r²SCAN run on tetragonal Fe2ScP2 (I4/mmm, no. 139) finished: shear modulus = 127 GPa, Young's modulus = 311 GPa, Poisson ratio = 0.23, density = 5.75 g/cm³, hydrostatic bulk modulus = 191 GPa, universal anisotropy index = 0.07
r²SCAN run on cubic GaCuPtPd (F-43m, no. 216) finished: absorption of a small sphere in water (400 to 700 nm) = 25 μm²/μm³, absorption of a small sphere in water (700 to 1350 nm) = 5.7 μm²/μm³
r2SCAN+rVV10 run on monoclinic BOS (Pm, no. 6) finished: elastic constant (C11) = 30.0 GPa, elastic constant (C12) = 2.9 GPa, elastic constant (C13) = 14.0 GPa, elastic constant (C22) = 541 GPa, elastic constant (C23) = 3.0 GPa, elastic constant (C33) = 32.1 GPa
r²SCAN run on Eu(SeO3)Cl (Pnma) finished: highest phonon frequency = 869 cm-1, highest longitudinal phonon frequency at gamma = 869 cm-1, mean phonon frequency = 287 cm-1, Debye temperature of the mean phonon frequency = 551 K, widest phonon gap = 130 cm-1, zero point energy = 53.5 meV/atom
r2SCAN + spin-orbit coupling run on trigonal TaCoTe2 (P3m1, no. 156) (remark: The undoped crystal's own electrons and holes change the coefficient by 10 μV/K or more up to 10¹⁹ per cm³ at 600 K and up to 10²⁰ at 900 K, and the second set's often at heavier doping and lower temperature too. Those values hang on the gap, and on giving electrons and holes the same relaxation time. r2SCAN usually makes a gap too narrow. HSE06 gives these bands a gap of 0.70 eV) finished: undoped conductivity over relaxation time (300 K) = 0.0015 ×10¹⁸ per Ω m s, undoped conductivity over relaxation time (600 K) = 0.21 ×10¹⁸ per Ω m s, undoped conductivity over relaxation time (900 K) = 1.5 ×10¹⁸ per Ω m s
r²SCAN run on monoclinic USc2K3S6 (C2/m, no. 12) finished: magnetic moment = 0.00 μB/atom
PET-MAD-S 1.6 (machine-learned potential) run on In7PAs4Sb2 (R3m) (remark: without LO-TO splitting) finished: highest zone-center phonon = 309 cm-1
r2SCAN+rVV10 run on monoclinic C16H12FeN8 (C2/c, no. 15) finished: field gradient Vzz (Fe) = -2.18 ×10²¹ V/m², field gradient's asymmetry (Fe) = 0.31
r2SCAN+rVV10 run on orthorhombic In3AsSe2S (Pmn21, no. 31) finished: field gradient Vzz (As) = -3.04 ×10²¹ V/m², field gradient's asymmetry (As) = 0.37, quadrupole coupling size (As) = 22.9 MHz, highest NQR line (As) = 11.7 MHz, field gradient Vzz (S) = -8.81 ×10²¹ V/m², field gradient's asymmetry (S) = 0.14
r2SCAN+rVV10 run on C8H16CuN8Ni (P-1) finished: electron density of states mass = 9.4 m_e, effective density of conduction states at 300 K = 7.2e+20 per cm³, distance to the next conduction band of its spin = 0.67 eV, distance to the conduction bottom of the other spin = 0.72 eV, hole mass = 29 m_e, hole density of states mass = 12 m_e
r²SCAN run on orthorhombic Zn8AuAg4 (Pmm2, no. 25) finished: plasma frequency = 6.46 eV, rms Fermi velocity = 11.0 ×10⁵ m/s, resistivity times mean free path = 13.6 ×10⁻¹⁶ Ω m², lowest plasma frequency = 5.48 eV, highest plasma frequency = 7.51 eV, resistivity times mean free path along best axis = 10.8 ×10⁻¹⁶ Ω m²
HSE run on monoclinic IGZO (P2/m, no. 10), defect pair of a substitutional Al impurity at the Ga site and a substitutional N impurity at the O site, alloy with ordered site occupancy finished: transition level above valence band (+2/0) = 1.10 eV, transition level below conduction band (+2/0) = 1.88 eV, transition level above valence band (0/-1) = 2.24 eV, transition level below conduction band (0/-1) = 0.74 eV
r2SCAN+rVV10 run on orthorhombic Bi3La2Ca (Immm, no. 71) finished: plasma frequency = 2.69 eV, rms Fermi velocity = 3.55 ×10⁵ m/s, resistivity times mean free path = 27.7 ×10⁻¹⁶ Ω m², lowest plasma frequency = 2.29 eV, highest plasma frequency = 2.92 eV, resistivity times mean free path along best axis = 24.0 ×10⁻¹⁶ Ω m²
r2SCAN+rVV10 with HSE06 band edges run on silica(001) (I-42d)/boron arsenide (110) (F-43m) heterojunction finished: valence offset (film less substrate) = -4.44 eV, conduction offset (film less substrate) = 1.63 eV
r²SCAN run on Ba2Zn3Se5 (Cmcm) finished: density = 4.96 g/cm³, energy above competing phases = 126 meV/atom, cohesive energy = 3.46 eV/atom
r2SCAN+rVV10 run on Y3TaO7(010) (C2221) covered by LuIr2(100) (Fd-3m) finished: shortest distance across = 2.13 Å, interface dipole = 1.03 eV
r²SCAN run on CaLaNi2P2 (P-3m1) finished: electrons per atom (filled shells, La 5d) = 2.2, electrons per atom (filled shells, La 4f) = 0.2, band centre from the Fermi level (filled shells, La 4f) = -1.84 eV, electrons per atom (filled shells, Ni 3d) = 8.9, band centre from the Fermi level (filled shells, Ni 3d) = -1.77 eV, electrons per atom (filled shells, P 3p) = 4.2
r2SCAN+U run on monoclinic MoSn2Ba3O9 (C2/m, no. 12) finished: field gradient Vzz (Sn) = -1.82 ×10²¹ V/m², field gradient's asymmetry (Sn) = 0.07, field gradient Vzz (Mo) = -10.7 ×10²¹ V/m², field gradient's asymmetry (Mo) = 0.09, quadrupole coupling size (Mo) = 5.70 MHz, highest NQR line (Mo) = 1.71 MHz
HSE run on β-barium pentafluoroaluminate, H interstitial finished: transition level above valence band (+1/-1) = 6.57 eV, transition level below conduction band (+1/-1) = 3.11 eV
r2SCAN+rVV10 run on monoclinic PaFr5O5 (C2/m, no. 12) finished: energy above hull = 0.0 meV/atom, density = 8.17 g/cm³, formation energy with spin-orbit coupling = -2.158 eV/atom
r2SCAN+U run on monoclinic NiAg2BaF6 (P21/c, no. 14) finished: elastic constant (C46) = 7.0 GPa
r²SCAN run on hexagonal RhRu3 (10-10) (P63/mmc, no. 194) finished: work function = 4.87 eV
G0W0 with spin-orbit coupling run on orthorhombic TaZn2N3 (Cmc21, no. 36) finished: calculated band gap = 3.60 eV [experiment: TaZn2N3 (alloy, P63mc): band gap = 2.4 eV (film, UV-Vis absorption)]
r²SCAN run on cubic PdNbTi2 (111) (Fm-3m, no. 225) finished: work function = 4.21 eV